Calculated properties

1. O14P4SrV2 in P-1, point defect Sb_P (site 1 of 2), 1 out of 8: PBEsol lattice constant a 4.912 Å, cell parameter along the b axis 7.293 Å, length of lattice vector c 7.666 Å, average distance from the impurity site to the 4 nearest atoms 1.909 Å, relative change in volume per atom 1.752 %
2. Ga4SnS7 in Pc: PBE lattice constant a 7.388 Å, cell parameter along the b axis 6.506 Å, length of lattice vector c 12.680 Å, angle β between lattice vectors a and c 106.08 ° [experiment: a = 7.269, b = 6.361, c = 12.408 Å (293 K, X-ray diffraction, on the paper's own axes)]
3. FeOsP4 in P2/m: HSE06 lattice constant a 4.986 Å, cell parameter along the b axis 2.822 Å, length of lattice vector c 5.765 Å, theoretical density 7.574 g/cm3, average nearest-neighbour interatomic distance 2.250 Å, average bond length from Os to its 6 closest atoms 2.350 Å
4. Ru5Ir6Co in Immm: r2SCAN lattice constant a 3.792 Å, cell parameter along the b axis 7.605 Å, length of lattice vector c 11.39 Å, theoretical density 17.36 g/cm3, average nearest-neighbour interatomic distance 2.668 Å, average bond length from Ir to its 12 closest atoms 2.685 Å
5. hexagonal Laves phase Os2Sc: r²SCAN+D4 lattice constant a 5.175 Å, length of lattice vector c 8.493 Å [experiment: a = 5.188, c = 8.505 Å (MgZn2 type (C14))]
6. cesium vanadium trioxide in Pbcm: r²SCAN0 lattice constant a 5.457 Å, cell parameter along the b axis 12.277 Å, length of lattice vector c 5.742 Å [experiment: a = 5.393, b = 12.249, c = 5.786 Å (diffraction, on the paper's own axes)]
7. α-zirconium: LAK lattice constant a 3.315 Å, length of lattice vector c 5.239 Å [experiment: a = 3.23, c = 5.14 Å (α)]
8. Cd4FeOSe4 in I-4: r2SCAN lattice constant a 9.121 Å, length of lattice vector c 5.910 Å
9. orthorhombic SnTi3: r2SCAN lattice constant a 5.732 Å, cell parameter along the b axis 10.49 Å, length of lattice vector c 4.735 Å, theoretical density 6.117 g/cm3, average nearest-neighbour interatomic distance 2.818 Å, minimum atomic pair distance r_min 2.770 Å [experiment: a = 5.87, b = 10.37, c = 4.76 Å (93 K, powder X-ray diffraction, on the paper's own axes); SnTi3 (P63/mmc): density = 6 g/cm³]
10. Al2As2GaP in P3m1: r2SCAN lattice constant a 3.966 Å, length of lattice vector c 19.41 Å
11. C2HgN2Se2 in P2_1/c: r²SCAN+D3(BJ) lattice constant a 6.115 Å, cell parameter along the b axis 4.223 Å, length of lattice vector c 11.53 Å, theoretical density 4.584 g/cm3, average nearest-neighbour interatomic distance 1.541 Å, conventional unit cell angle β 91.97 °
12. AlB2N3 in Cm: r²SCAN+rVV10 lattice constant a 12.99 Å, cell parameter along the b axis 2.627 Å, length of lattice vector c 7.397 Å, theoretical density 2.752 g/cm3, average nearest-neighbour interatomic distance 1.505 Å, conventional unit cell angle β 119.9 °
13. In2O6SiZn in R3: r2SCAN lattice constant a 5.195 Å, length of lattice vector c 13.64 Å, theoretical density 6.548 g/cm3, average nearest-neighbour interatomic distance 1.890 Å
14. Mg2IrCuO6 in R3, Ni substituting for Cu, 1 in 4: r2SCAN (remark: doubtful: the cells may be in different spin or electronic states, so their differences needn't come from the stated change) lattice constant a 5.086 Å, length of lattice vector c 13.62 Å, average distance from the impurity site to the 6 nearest atoms 2.030 Å, relative change in volume per atom 0.248 %
15. BiF4Fr2H2Rb in I4/mmm: r2SCAN lattice constant a 6.997 Å, length of lattice vector c 9.749 Å, theoretical density 5.694 g/cm3, average nearest-neighbour interatomic distance 2.528 Å
16. Bi2Cl8Hg3S2 in C2/m: r²SCAN0 lattice constant a 13.051 Å, cell parameter along the b axis 7.485 Å, length of lattice vector c 9.357 Å, angle β between lattice vectors a and c 116.66 ° [experiment: a = 12.938, b = 7.383, c = 9.261 Å (on the paper's own axes)]